Calculated properties

We ran r2SCAN meta-GGA on SrCu4F12 in Im-3 and found that its CIELAB lightness L* is 59, its CIELAB a* is -13, its CIE b* is 10 and its metric chroma C*_ab is 17. We ran r2SCAN+rVV10 on BaSnSb2 in I4/mcm and found that its ε″ (interband, 0.5 eV) is 1.1, its ε″ (interband, 0.75 eV) is 1.4, its ε″ (interband, 1 eV) is 3.9, its ε″ (interband, 1.25 eV) is 6.1, its ε″ (interband, 1.5 eV) is 8.4 and its ε″ (interband, 2 eV) is 19. We ran HSE06 hybrid DFT on N on O's site in kyanite (Al2SiO5) in P-1 (site 2i at 0.26 0.5 0.72) and found that its ZPL position for electron capture by a center of charge 0 is 4.56 eV, its relaxation energy for electron capture in charge state 0 is 1.46 eV, its ⟨ħω⟩ (e⁻ capture, initial q = 0) is 91 meV, its S (Huang–Rhys, lower bound) for e⁻ capture at q = 0 is 16.1, its classical CC-diagram barrier to nonradiative electron trapping by a defect of charge 0 is 1.64 eV and its emission peak energy for radiative electron capture in charge state 0 is 3.10 eV. We ran HSE06 hybrid DFT on Ba2MgFeO6 in Fm-3m and found that its calculated band gap in one spin channel is 2.09 eV. We ran r2SCAN+rVV10 shifted to the HSE06 gap on RbNpCl6 in P-31c and found that its calculated absorption threshold measured from the band-gap energy is 0.06 eV, its direct optical absorption onset E_onset at 10 μm⁻¹ is 3.77 eV, its linear absorption coefficient (direct transitions, 589 nm) is 0.00 per μm and its ideal solar cell efficiency η (thickness L = 0.5 μm, direct absorption) is 4.3 %. We ran HSE06 hybrid DFT on NaGe3P3 in Pmc21 and found that its calculated minimum direct energy gap is 2.07 eV and its calculated band gap with SOC is 1.80 eV. Measurements on it find an optical gap of 2.06 eV (at an unstated temperature, by diffuse reflectance). We ran r2SCAN meta-GGA on ErAgGe in P-62m and found that its principal EFG component V_zz at the Ag site is -1.62 ×10²¹ V/m² and its quadrupole asymmetry parameter for silver is 0.13. When BaAu12Al6 in R-3m is calculated with r2SCAN meta-GGA, the unscreened Drude plasma frequency ħω_p is 5.20 eV, the smallest principal Drude plasma energy ħω_p is 4.80 eV, the quasi-static Q_LSPR (−ε_1/ε_2) at 633 nm is 1.3, the solar absorptance of an opaque sample is 22 %, the luminous transmittance T_lum for a 10 nm thin film is 27 % and the width of the hyperbolic region is 0.00 eV. When Na3LiTi2Se6 in C2/m is calculated with r2SCAN meta-GGA, the E_form is -1.36 eV atom⁻¹. When the ZnAl2Se4(001)/NaTmS2(10-14) heterojunction is calculated with r2SCAN+rVV10 with HSE06 band edges (remark: 4f levels left out), the barrier height for holes going from ZnAl2Se4 to NaTmS2 is 0.88 eV and the barrier height for electrons going from NaTmS2 to ZnAl2Se4 is 0.94 eV. We ran r2SCAN meta-GGA on BaSe2O5 in P21/c and found that its average on-site force constant of Ba is 78 N/m, its average on-site force constant of Se is 534 N/m and its average on-site force constant of O is 215 N/m. When a P substitutional on S in hexagonal GaS (in the growth that favours it most) is calculated with r2SCAN+rVV10 with HSE06 band edges, the E_form (E_F at midgap) is 0.83 eV.